MgAu2AgAl2 (#164)
functional: PBEsol
c-axis resistivity–mean free path product: 12.21 10⁻¹⁶ Ω m²

SrAu4ZnAl2 (#166)
functional: r²SCAN
main component Vzz of the EFG tensor at Sr: -0.40 ×10²¹ V/m²
asymmetry parameter η of the Sr EFG tensor: 0.00
absolute value of eQV_zz/h at the strontium nucleus: 2.94 MHz
highest-frequency Sr NQR line: 0.490 MHz
main component Vzz of the EFG tensor at Zn: 2.10 ×10²¹ V/m²
asymmetry parameter η of the Zn EFG tensor: 0.00

La3MgAl8 (#160)
functional: r²SCAN
g(EF): 0.68 per eV per atom

Ba2PdCu3Sb4 (#115)
functional: r²SCAN
volume: 23.9 Å³ per atom

PbS (lead sulphide) (#62)
functional: HSE06 with spin–orbit coupling
intrinsic Seebeck coefficient along the a axis at 600 K: -774 μV/K
intrinsic Seebeck coefficient along the a axis at 900 K: -677 μV/K
intrinsic b-axis thermopower at 600 K: 135 μV/K
intrinsic b-axis thermopower at 900 K: 99 μV/K
Seebeck coefficient along c at zero doping and T = 600 K: 165 μV/K
Seebeck coefficient along c at zero doping and T = 900 K: 145 μV/K

Ti2Si3C5 (#44)
functional: rVV10+SOC
calculated minimum direct band gap: 1.169 eV

GeSi (P63mc), temperature: 300
functional: self-consistent phonons (a learned potential corrected by r2SCAN, on DFT's structure as the potential relaxed it when warm)
static frequency of the softest supercell mode at room temperature from SCPH with an r2SCAN-corrected MLIP: 42 cm^-1
lowest cell-doubling ω_static (SCPH, 300 K, r2SCAN-corrected MLP): 42 cm^-1
lowest static optical phonon frequency at Γ (SCPH, r²SCAN-corrected potential, 300 K): 67 cm^-1
σ^A (300 K, SCPH, r²SCAN-corrected ML potential): 0.15
SCPH atomic volume at room temperature using an r2SCAN-corrected potential: 21.43 Å³ per atom
F_vib(300 K, SCPH, r2SCAN-corrected MLIP): 12.3 meV/atom

huntite (CaMg3(CO3)4), hole-type charge carriers
functional: HSE06 with spin–orbit coupling
remark: The holes are so heavy that they may hop rather than move in bands, which the calculation assumes
maximum S²σ/τ at room temperature: 1.3 ×10¹⁰ W/(m K² s)
maximum S²σ/τ at 600 K: 0.75 ×10¹⁰ W/(m K² s)
maximum S²σ/τ at 900 K: 1.3 ×10¹⁰ W/(m K² s)

TiTaRhPt (#119)
functional: r²SCAN
volume-normalised absorption cross-section of a small spherical particle in water over 400–700 nm: 10 μm²/μm³
volume-normalised absorption cross-section of a small spherical particle in water over 700–1350 nm: 4.4 μm²/μm³

Ba4Sb2O9 (#15)
functional: r²SCAN
density: 6.29 g/cm³
decomposition energy ΔEd (compound minus competing phases): 40 meV/atom
crystal binding energy relative to isolated atoms: 5.03 eV atom⁻¹

(NH4)2Co(H2P2O7)2·2H2O (P-1)
functional: r2SCAN+U+rVV10
μ0M: 0.098 T

Au3Sb2 (#166)
functional: r²SCAN
remark: metallic, and in good metals electrons carry most of the heat
B/G ratio: 4.22
longitudinal wave velocity: 3.22 km/s
transverse speed of sound: 1.37 km/s
mean sound velocity vm: 1.55 km/s
θ_Debye: 163 K
κ_min: 0.42 W/(m·K)

CdAl4As4Se (#160), Mg-for-Al substitution (Mg_Al), 3a site at x = 0, y = 0, z = 0.59, growth conditions giving the lowest defect formation energy
functional: r2SCAN with HSE06 band edges
remark: further charges may be stable
E_form (EF at midgap): 0.43 eV

Li3TbBi2 (P-3m1)
functional: r²SCAN
volume: 22.7 Å³ per atom
expt.: volume = 22.48 Å³/atom (200 K, diffraction)

La3Mo on amorphous SiO2
functional: r2SCAN with HSE06 band edges
remark: a learned potential made the glass; doubtful
hole barrier height: 6.037 eV

C5H7Cl2NO2 (#14)
functional: r2SCAN+rVV10
mean C Bader volume: 9.6 Å^3
mean H Bader volume: 3.6 Å^3
mean O Bader volume: 18.0 Å^3
mean N Bader volume: 12.7 Å^3
mean Cl Bader volume: 31.1 Å^3